The first electron affinity is 1.16 eV for nickel and 2.02 eV for selenium.